Task: estimate the r2SCAN result for corundum-type gallium oxide (uniaxial strain ∥ [1-100]: +3%).
Answer: lowest optical phonon frequency at Γ (imaginary shown as negative) 150.3 cm⁻¹, mean clamped-ion dielectric constant 4.054 and mean long-wavelength refractive index 2.013
Experiment gives Ga2O3 (R-3c) a refractive index of 2.01 (film, 269 nm, at 633 nm, spectroscopic ellipsometry). Experiment gives unstrained Ga2O3 (α, corundum, R-3c) an electronic permittivity of 3.69.

Task: estimate the CHGNet 0.3.0 (machine-learned potential) result for rhombohedral Pb4CdSTe4 in R-3m, no. 166 (external pressure of 8 GPa).
Answer: lowest optical phonon frequency at Γ (imaginary shown as negative) 26.06 cm⁻¹

Q: What does PBEsol give for tetragonal Na2ZnSnS4 in I-42m, no. 121?
A: The lowest optical phonon frequency at Γ (imaginary shown as negative) is 71.93 cm⁻¹, the mean clamped-ion dielectric constant is 4.730 and the mean long-wavelength refractive index is 2.175.

Task: estimate the SevenNet-l3i5 (machine-learned potential) result for orthorhombic Hf4CN3 in Amm2, no. 38.
Answer: lowest optical phonon frequency at Γ (imaginary shown as negative) 57.63 cm⁻¹

Q: What does MACE-MPA-0 (machine-learned potential) give for tetragonal PdPtAgGa in I4/mmm, no. 139 (-1% (001) biaxial strain)?
A: The lowest optical phonon frequency at Γ (imaginary shown as negative) is 66.54 cm⁻¹.

Q: What does PBEsol give for orthorhombic NbPt2Cu in Pmmm, no. 47 (constrained to the WPt2Cu lattice)?
A: The lowest optical phonon frequency at Γ (imaginary shown as negative) is 102.3 cm⁻¹.

Task: estimate the r2SCAN result for rhombohedral La2YAlO6 in R-3, no. 148.
Answer: lowest optical phonon frequency at Γ (imaginary shown as negative) 79.31 cm⁻¹, direction-averaged lattice contribution to the thermal conductivity at 300 K 2.115 W/m·K, in-plane (⊥ c) lattice thermal conductivity at 300 K 2.215 W/m·K, lattice thermal conductivity κL along c at 300 K 1.913 W/m·K and direction-averaged lattice contribution to the thermal conductivity at 300 K with every element isotopically pure 2.115 W/m·K

Q: What does PBEsol give for Sr2MnO2F2 in I4/mmm (remark: not the ground state; doubtful: the run may have ended in a false, metastable or unconverged electronic or spin state)?
A: The lowest optical phonon frequency at Γ (imaginary shown as negative) is 119.6 cm⁻¹.

Task: estimate the r2SCAN result for InAl2As2Bi in P3m1 (on the lattice of InAl2As2Sb).
Answer: lowest optical phonon frequency at Γ (imaginary shown as negative) 34.24 cm⁻¹

Q: What does r2SCAN give for monoclinic lanthanum niobate (LaNbO4) in P2/c, no. 13 (constrained to the LuNbO4 lattice)?
A: The lowest optical phonon frequency at Γ (imaginary shown as negative) is 102.2 cm⁻¹, the mean clamped-ion dielectric constant is 4.896 and the mean long-wavelength refractive index is 2.213.
As measured, unstrained LaNbO4 (C2/c) has a refractive index of 2.087 (at 589 nm, least principal value).

Task: estimate the PBEsol result for orthorhombic BaYAgTe3 in Cmcm, no. 63.
Answer: lowest optical phonon frequency at Γ (imaginary shown as negative) 33.30 cm⁻¹

Task: estimate the PBEsol result for La2TaNb3Au4 in C222 (on the lattice of La2TaNb3Ir4).
Answer: lowest optical phonon frequency at Γ (imaginary shown as negative) -77.85 cm⁻¹

Task: estimate the r2SCAN result for Cu3AgIn in Cm (at 5 GPa).
Answer: lowest optical phonon frequency at Γ (imaginary shown as negative) 102.3 cm⁻¹

Task: estimate the PBEsol result for cubic Hf3P4 in I-43d, no. 220.
Answer: lowest optical phonon frequency at Γ (imaginary shown as negative) 80.27 cm⁻¹

Task: estimate the HSE12 result for Sc2SnSe in R-3m (on the lattice of Sc2GeSe).
Answer: lowest optical phonon frequency at Γ (imaginary shown as negative) 155.0 cm⁻¹

Task: estimate the SevenNet-l3i5 (machine-learned potential) result for orthorhombic MoNi2 in Cmcm, no. 63.
Answer: lowest optical phonon frequency at Γ (imaginary shown as negative) 105.7 cm⁻¹